Computed values

## SrCuSe2 (space group Cmcm)
PBEsol+DMFT results
electronic heat capacity coefficient γ: 1.212 mJ/(mol K²)

## Co$_4$Ga (space group #87), -3.6% biaxial strain in the (001) plane, other dimensions held
PBEsol+DMFT results
electronic heat capacity coefficient γ: 39.705 mJ/(mol K²)

## NbRh2Zn (space group Fmmm)
PBEsol+DMFT results
electronic heat capacity coefficient γ: 3.700 mJ/(mol K²)

## ordered Hf$_{0.5}$Ti$_{0.5}$IrAuGa (space group #115)
PBEsol+DMFT results
electronic heat capacity coefficient γ: 4.592 mJ/(mol K²)

## Co$_2$CuSn$_4$(10$\bar{1}$1) surface (space group #166), 7.0 Å film
PBEsol+DMFT results
electronic heat capacity coefficient γ: 15.792 mJ/(mol K²)

## Mn3As (space group Pm-3n)
PBEsol+DMFT results
electronic heat capacity coefficient γ: 50.48 mJ/(mol K²)

## SrNbO$_3$ (space group #167)
PBEsol+DMFT results
electronic heat capacity coefficient γ: 4.250 mJ/(mol K²)

## FeZn$_3$ (space group #139)
PBEsol+DMFT results
electronic heat capacity coefficient γ: 47.52 mJ/(mol K²)

## TiMo$_5$ (space group #65)
PBEsol+DMFT results
electronic heat capacity coefficient γ: 6.852 mJ/(mol K²)

## RuIr5 (space group P4/mmm)
PBEsol+DMFT results
electronic heat capacity coefficient γ: 13.278 mJ/(mol K²)

## Ni$_3$AuSn$_6$ (space group #12)
PBEsol+DMFT results
electronic heat capacity coefficient γ: 10.06 mJ/(mol K²)

## Co4Pd3Cu (space group Immm)
PBEsol+DMFT results
electronic heat capacity coefficient γ: 222.40 mJ/(mol K²)

## Pd5Ni7 (space group C2/m), (100) surface, 5.8 Å film
PBEsol+DMFT results
electronic heat capacity coefficient γ: 238.9 mJ/(mol K²)

## Pt$_2$NiPdS$_8$ (space group #2)
PBEsol+DMFT results
electronic heat capacity coefficient γ: 11.15 mJ/(mol K²)

## CaMnRhP$_2$ (space group #119), +1% uniaxial strain along [100]
PBEsol+DMFT results
electronic heat capacity coefficient γ: 6.255 mJ/(mol K²)

## Ti$_2$N (space group #63)
PBEsol+DMFT results
electronic heat capacity coefficient γ: 4.698 mJ/(mol K²)

## ZrNiBi (space group #63), 2D slab, 1 layer
PBEsol+DMFT results
electronic heat capacity coefficient γ: 3.504 mJ/(mol K²)

## Ni3Co (space group P63/mmc), +2.4% biaxial strain in the (0001) plane
PBEsol+DMFT results
electronic heat capacity coefficient γ: 98.28 mJ/(mol K²)

## Sc$_3$RhGaAl$_2$Sn$_2$(010) surface (space group #38), 6.0 Å film
PBEsol+DMFT results
electronic heat capacity coefficient γ: 15.345 mJ/(mol K²)

## Co$_2$Ga$_2$Sn(0001) surface (space group #164), 4.9 Å film
PBEsol+DMFT results
electronic heat capacity coefficient γ: 9.370 mJ/(mol K²)

## Fe3Cd2B2 (space group Cmmm), on the lattice of Fe3Al2B2
PBEsol+DMFT results
electronic heat capacity coefficient γ: 46.256 mJ/(mol K²)

## C$_{10}$H$_{12}$Br$_2$CuN$_4$O$_2$ (space group #2), at 1 GPa
PBEsol+DMFT results
electronic heat capacity coefficient γ: 18.60 mJ/(mol K²)

## RhCoAl$_2$ (space group #225)
PBEsol+DMFT results
electronic heat capacity coefficient γ: 3.568 mJ/(mol K²)

## FeS (space group P4/nmm), +2% uniaxial strain along [100]
PBEsol+DMFT results
electronic heat capacity coefficient γ: 3.330 mJ/(mol K²)
expt.: FeS (P4/nmm): Sommerfeld coefficient = 5.1 mJ/(mol K²) (at a low temperature, from the heat capacity, on a single crystal)